Computed values

Task: estimate the HSE06 result for tetragonal Pt₃Ru₄ (110) (space group I4/mmm) (7.6 Å thick film).
Answer: D(E) averaged from about 0.2 eV below to about 0.2 eV above E_F 0.823 states/eV per atom

Task: estimate the revTPSS result for tetragonal AsLiMn (space group P4/nmm) (remark: not the ground state).
Answer: D(E) averaged from about 0.2 eV below to about 0.2 eV above E_F 0.466 states/eV per atom, spin polarisation in the vicinity of the Fermi level -33.14 % and largest atomic spin magnetic moment 2.960 Bohr magnetons
When AsLiMn (tetragonal, antiferromagnetic, P4/nmm) is measured, the ordered moment is 3.72 μB (for Mn, 1.6 K, neutron powder diffraction).

Q: What does HSE06 give for tetragonal AuPt₂ (space group I4/mmm)?
A: The D(E) averaged from about 0.2 eV below to about 0.2 eV above E_F is 0.863 states/eV per atom and the mean Fermi velocity ⟨v_F⟩ is 4.970 10⁵ m/s.

Task: estimate the r2SCAN+rVV10 result for rhombohedral Al₅AsN₂P₂ (space group R3m).
Answer: D(E) averaged from about 0.2 eV below to about 0.2 eV above E_F 0.032 states/eV per atom

Task: estimate the HSE06 result for tetragonal MgRh₂W (space group P4/mmm).
Answer: D(E) averaged from about 0.2 eV below to about 0.2 eV above E_F 0.462 states/eV per atom, mean Fermi velocity ⟨v_F⟩ 6.788 10⁵ m/s, Voigt–Reuss–Hill shear modulus 104.6 GPa, isotropic Young's modulus in the Voigt–Reuss–Hill (VRH) scheme 264.1 GPa, second-order elastic constant C11 377.1 GPa and second-order elastic constant C12 93.33 GPa

Task: estimate the r²SCAN result for monoclinic CoNiZr₂ (space group P2₁/m) (ε_biax = +1% in the (001) plane).
Answer: D(E) averaged from about 0.2 eV below to about 0.2 eV above E_F 0.813 states/eV per atom, strain energy 1.504 meV per atom and average in-plane stress (tensile positive) 1.397 GPa

Q: What does PBEsol give for BaCuIn5 (space group P4/mmm)?
A: The D(E) averaged from about 0.2 eV below to about 0.2 eV above E_F is 0.487 states/eV per atom.

Task: estimate the HSE12 result for monoclinic Hf₂MgN (space group C2/m).
Answer: D(E) averaged from about 0.2 eV below to about 0.2 eV above E_F 0.325 states/eV per atom and mean Fermi velocity ⟨v_F⟩ 6.012 10⁵ m/s

Task: estimate the LDA result for tetragonal AlAu₂Mg (space group P4/mmm).
Answer: D(E) averaged from about 0.2 eV below to about 0.2 eV above E_F 0.254 states/eV per atom and mean Fermi velocity ⟨v_F⟩ 12.38 10⁵ m/s

Q: What does r²SCAN give for monoclinic Nb₂Si₃Zr₂ (space group C2/m)?
A: The D(E) averaged from about 0.2 eV below to about 0.2 eV above E_F is 0.401 states/eV per atom.

Q: What does PBEsol give for orthorhombic Ni₄PdPt₃ (space group Pmm2)?
A: The D(E) averaged from about 0.2 eV below to about 0.2 eV above E_F is 1.589 states/eV per atom, the spin polarisation in the vicinity of the Fermi level is -49.34 %, the Voigt–Reuss–Hill shear modulus is 83.66 GPa, the isotropic Young's modulus in the Voigt–Reuss–Hill (VRH) scheme is 224.8 GPa, the largest atomic spin magnetic moment is 0.762 Bohr magnetons and the VRH Poisson's ratio is 0.344.

Q: What does r2SCAN+rVV10 give for the (001) surface of ZrCo4Ge6 (space group I-42m) (12.8 Å film)?
A: The D(E) averaged from about 0.2 eV below to about 0.2 eV above E_F is 0.413 states/eV per atom.

Q: What does LDA give for tetragonal CaSe₂Te (space group P4mm) (remark: doubtful: the k-mesh, or the interpolation on it, may be too coarse)?
A: The D(E) averaged from about 0.2 eV below to about 0.2 eV above E_F is 0.032 states/eV per atom.

Task: estimate the HSE06 result for Pd3S (space group Cmcm) (+2% biaxial strain in the (010) plane, other dimensions held).
Answer: D(E) averaged from about 0.2 eV below to about 0.2 eV above E_F 0.206 states/eV per atom

Q: What does rev-vdW-DF2 give for a sheet of Ni2SnTe2 (two layers, turned 180°, Te over Te)?
A: The D(E) averaged from about 0.2 eV below to about 0.2 eV above E_F is 0.643 states/eV per atom.

Q: What does LDA give for hexagonal Ag₂Sc₃Zn₃ (space group P6̄2m)?
A: The D(E) averaged from about 0.2 eV below to about 0.2 eV above E_F is 0.913 states/eV per atom.

Task: estimate the r2SCAN+rVV10 result for orthorhombic BaGeNi (001) (space group Cmce) (15.4 Å thick film).
Answer: D(E) averaged from about 0.2 eV below to about 0.2 eV above E_F 0.834 states/eV per atom

Task: estimate the HSEsol result for orthorhombic NbW (space group Amm2) (remark: doubtful).
Answer: D(E) averaged from about 0.2 eV below to about 0.2 eV above E_F 0.673 states/eV per atom

Q: What does r²SCAN give for LaScRhSi2 (space group I-4m2)?
A: The D(E) averaged from about 0.2 eV below to about 0.2 eV above E_F is 0.487 states/eV per atom.

Task: estimate the WC result for HfSb (space group P213).
Answer: D(E) averaged from about 0.2 eV below to about 0.2 eV above E_F 0.368 states/eV per atom

Q: What does PBEsol give for monoclinic Pd₅Se₄ (001) (space group P2₁/c) (10.8 Å thick film)?
A: The D(E) averaged from about 0.2 eV below to about 0.2 eV above E_F is 0.422 states/eV per atom.

Q: What does LDA give for rhombohedral AsMg₂Pt₃ (space group R3̄m)?
A: The D(E) averaged from about 0.2 eV below to about 0.2 eV above E_F is 0.321 states/eV per atom.

Task: estimate the mBEEF result for tetragonal AgSi₃Sr (space group I4mm).
Answer: D(E) averaged from about 0.2 eV below to about 0.2 eV above E_F 0.219 states/eV per atom

Q: What does r²SCAN give for the (110) surface of Ru4CoAl5 (space group P4/mmm) (6.3 Å film)?
A: The D(E) averaged from about 0.2 eV below to about 0.2 eV above E_F is 0.723 states/eV per atom, the spin polarisation in the vicinity of the Fermi level is -21.12 % and the largest atomic spin magnetic moment is 1.394 Bohr magnetons.